Formula; Space group; System; expt.; Method; Remark; Result
cubic Mn2GaSe4; Fd-3m; -; -; r²SCAN; -; "real part of the relative permittivity at 633 nm 5.2; imaginary part of the relative permittivity at 633 nm 2.6"
Cu2GaBS4; I-4; S vacancy, in the growth that favours it most; -; r2SCAN with HSE06 band edges; further charges may be stable; "formation energy in the +2 charge state with the Fermi level at the valence band maximum 1.11 eV; formation energy in the 0 charge state with the Fermi level at the valence band maximum 1.94 eV; formation energy in the -1 charge state with the Fermi level at the valence band maximum 3.78 eV; formation energy in the -2 charge state with the Fermi level at the valence band maximum 5.99 eV"
monoclinic C6H10EuN3O11P2; C2/c; -; -; r2SCAN+rVV10; -; "RMS atomic displacement (P, a axis, 298 K) 0.112 Å; rms displacement of P along the b axis at 298 K 0.116 Å; root mean square atomic displacement (P, ∥ c, 298 K) 0.099 Å; RMS atomic displacement (O, a axis, 298 K) 0.150 Å; rms displacement of O along the b axis at 298 K 0.155 Å; root mean square atomic displacement (O, ∥ c, 298 K) 0.168 Å"
monoclinic MgHgO2; C2/c; conduction electrons; -; r2SCAN + SOC; -; "thermopower at 600 K for a doping level of 1e+18 cm⁻³ -531 μV K⁻¹; thermopower at 600 K for a doping level of 1e+19 cm⁻³ -335 μV K⁻¹; thermopower at 600 K for a doping level of 1e+20 cm⁻³ -164 μV K⁻¹; thermopower at 600 K for a doping level of 1e+21 cm⁻³ -72 μV K⁻¹"
monoclinic AgZnInSe3; Cm; hole transport; -; r2SCAN + SOC; The undoped crystal's own electrons and holes change the coefficient by 10 μV/K or more up to 10¹⁹ per cm³ at 600 K and up to 10¹⁹ at 900 K, and the second set's often at heavier doping and lower temperature too. Those values, of which some even have their sign reversed, hang on the gap, and on giving electrons and holes the same relaxation time. r2SCAN usually makes a gap too narrow. HSE06 gives these bands a gap of 0.93 eV; "max. power factor/τ (T = 300 K) 13 ×10¹⁰ W/(m K² s); max. power factor/τ (T = 600 K) 23 ×10¹⁰ W/(m K² s); max. power factor/τ (T = 900 K) 32 ×10¹⁰ W/(m K² s)"
monoclinic Zn2MoO4(SeO3); P2_1; -; volume 13.87 Å³/atom (293 K, diffraction); vdW-DF3-opt2; -; mean atomic volume 14 Å³/atom
HfZrO4; Pc; Y_{Hf}–Sr_{Hf} center, ordered alloy structure; -; HSE06; "the host may rearrange around Sr_Hf–Y_Hf(+2); the host may rearrange around Sr_Hf(+2)"; binding energy (positive if bound) for Sr_{Hf}^{••} + Y_{Hf}^{×} ⇌ (Sr_{Hf}-Y_{Hf})^{••} 0.23 eV
cubic CmPd3; Pm-3m; -; -; r²SCAN; -; "unscreened Drude plasma frequency ħω_p 4.60 eV; position of the lowest plasmon resonance 1.01 eV; width of the transparent region above the plasmon frequency 0.00 eV; solar absorptance αs (opaque) 54 %; luminous transmittance T_lum for a 10 nm thin film 32 %; avg. Im ε_inter for λ from 800 to 2500 nm 4.7"